We ran r2SCAN on Hf$_{3}$CoAl$_{3}$Si$_{2}$ (P$\bar{6}$2m) and found that its Bader volume averaged over Hf sites is 14.6 Å^3, its Bader volume averaged over Co sites is 24.8 Å^3, its Bader volume averaged over Al sites is 8.3 Å^3 and its Bader volume averaged over Si sites is 25.1 Å^3.
We ran rVV10 on PbBrI (R$\bar{3}$m) (+2% (0001) biaxial strain) and found that its atomic volume is 39.6 Å^3/atom.
We ran r2SCAN on ZrNb$_{2}$Ru$_{5}$B$_{2}$ (Cmmm) and found that its principal EFG component V$_{zz}$ at the Zr site is 2.88 ×10²¹ V/m², its η$_{Q}$(Zr) is 0.96, its magnitude of C$_{Q}$(Zr) is 12.3 MHz and its highest ν$_{NQR}$(Zr) is 3.26 MHz.
When Mg$_{5}$In$_{2}$Al (I4/mmm) is calculated with r2SCAN, the mean Bader charge on magnesium atoms is 1.28 e, the mean Bader charge on indium atoms is -1.30 e and the mean Bader charge on aluminum atoms is -3.80 e.
When amorphous Hf63Ti27Ta10 oxide is calculated with r2SCAN+rVV10 (remark: a learned potential made the glass; this method failed its lab check; its conductivities tend to be low), the κ$_{AF}$(100 K) is 0.392 W/(m·K), the κ$_{AF}$(150 K) is 0.557 W/(m·K), the κ$_{AF}$(200 K) is 0.685 W/(m·K), the κ$_{AF}$(250 K) is 0.781 W/(m·K), the κ$_{AF}$(400 K) is 0.939 W/(m·K) and the κ$_{AF}$(500 K) is 0.989 W/(m·K).
When C$_{15}$H$_{9}$F$_{5}$N$_{2}$O$_{2}$SSe (P$\bar{1}$) is calculated with r2SCAN+rVV10, the E above hull is 424 meV/atom, the E$_{coh}$ is 4.92 eV/atom and the calculated density is 1.99 g/cc.
We ran BEEF-vdW on scheelite-type barium molybdate(VI) and found that its bulk modulus B$_{0}$ is 51 GPa. Experiment gives it a bulk modulus of 56 GPa (scheelite, high-pressure synchrotron powder X-ray diffraction).
When LaZn$_{2}$Ge$_{2}$ (P4/nmm) is calculated with r2SCAN, the elastic modulus c$_{11}$ is 107 GPa, the elastic modulus c$_{12}$ is 65.1 GPa, the elastic modulus c$_{13}$ is 59.1 GPa, the elastic modulus c$_{33}$ is 130 GPa, the elastic modulus c$_{44}$ is 51.6 GPa and the elastic modulus c$_{66}$ is 30.3 GPa.
When VFe$_{6}$Al (P4/mmm) is calculated with r2SCAN, the elastic modulus c$_{11}$ is 294 GPa, the elastic modulus c$_{12}$ is 27.6 GPa, the elastic modulus c$_{13}$ is 130 GPa, the elastic modulus c$_{33}$ is 239 GPa, the elastic modulus c$_{44}$ is 119 GPa and the elastic modulus c$_{66}$ is 42.3 GPa.
We ran r2SCAN with spin–orbit coupling on PbAs2O4 (P21/c) and found that its spin-splitting energy ΔE (VB) is 0.00 meV, its valence-band spin-splitting strength α$_{v}$ is 0.00 eV Å, its magnitude of the conduction-band spin splitting is 0.00 meV and its CB spin-splitting coefficient α is 0.00 eV Å.
We ran r2SCAN on Y$_{4}$Ag$_{3}$Ga (R$\bar{3}$m) and found that its small-sphere absorption in water over the 400–700 nm range is 21 μm²/μm³ and its small-sphere absorption in water over the 700–1350 nm range is 9.3 μm²/μm³.
When a (211)-oriented CaPd$_{4}$P$_{2}$ surface (P4$_{2}$/mnm) is calculated with r2SCAN, the surface energy per unit area is 1.07 J m-2.
When V$_{4}$Pt$_{5}$Au (P4/mmm) is calculated with PET-OMAD-S (machine-learned potential), the lowest ω$_{opt}$(Γ) (< 0 if imaginary) is 38.84 cm⁻¹.
When Ba$_{2}$SnSb$_{2}$ (Cmc2$_{1}$) is calculated with r2SCAN and r2SCAN+rVV10, the electronic contribution to the dielectric constant is 13.0, the ionic contribution to the dielectric constant is 7.02, the RI is 3.61, the birefringence is 0.493, the sub-gap reflectivity R is 0.320 and the electronic polarizability is 36.2 Å³ per formula unit.
We ran r2SCAN+rVV10 on NaTl2U3Se8 (R3m) and found that its saturation magnetization is 0.13 T and its P(E$_{F}$) is 100 %.
When hcp Sc (P63/mmc) is calculated with r2SCAN, the principal EFG component V$_{zz}$ at the Sc site is 0.06 ×10²¹ V/m², the η$_{Q}$(Sc) is 0.00, the magnitude of C$_{Q}$(Sc) is 0.313 MHz and the highest ν$_{NQR}$(Sc) is 0.067 MHz. In the lab, it shows a quadrupole coupling of 2.02 MHz (for Sc, for ⁴⁵Sc, at 293 K, by nuclear magnetic resonance, on a polycrystal).